{"compound": "ZnN6", "space_group": "P21/c", "system": "+1.5% biaxial strain in the (100) plane", "method": "r²SCAN+rVV10", "mean atomic volume [Å3/atom]": 13.6}
{"compound": "C18H16N2", "space_group": "No. 14", "method": "r²SCAN+rVV10", "mean atomic volume [Å3/atom]": 8.8}
{"compound": "Ca2CoRhSn4", "space_group": "No. 38", "method": "r2SCAN meta-GGA", "mean atomic volume [Å3/atom]": 21.8}
{"compound": "CdMg3ZnS2Te3", "space_group": "No. 8", "method": "r²SCAN+rVV10", "mean atomic volume [Å3/atom]": 28.0}
{"compound": "CrO2", "space_group": "Pbcn", "method": "r²SCAN+rVV10", "mean atomic volume [Å3/atom]": 9.2, "measured": "CrO2 (P42/mnm): volume 9.50 Å³/atom (diffraction)"}
{"compound": "NpCuS2", "space_group": "No. 14", "method": "DFT (PBEsol)", "mean atomic volume [Å3/atom]": 17.5}
{"compound": "Ca2Pd2Zn3", "space_group": "No. 12", "method": "r2SCAN meta-GGA", "mean atomic volume [Å3/atom]": 19.6}
{"compound": "OsGe2", "space_group": "C2/m", "method": "r2SCAN meta-GGA", "mean atomic volume [Å3/atom]": 15.7}